Simulation summary

PoF₄ (space group I4₁/amd, No. 141) | DFT-r2SCAN | Bader volume averaged over Po sites: 13.5 Å^3 | Bader volume averaged over F sites: 14.4 Å^3
ScCr₄C₄ (space group I4/m, No. 87), +0.5% uniaxial strain parallel to [110] | DFT-r2SCAN | volume: 10.3 A^3/atom
ordered Mg₀.₂₅Zn₀.₇₅O (space group P3m1, No. 156), +1.5% uniaxial strain parallel to [0001] | DFT-HSE06 | theoretical minimum direct energy gap: 2.880 eV [experiment: Mg0.25Zn0.75O (alloy, P63mc): band gap 3.83 eV (film, optical absorption)]
La₂InSbO₇ (space group Imma, No. 74) | DFT-r2SCAN | average ħω_LO: 60 meV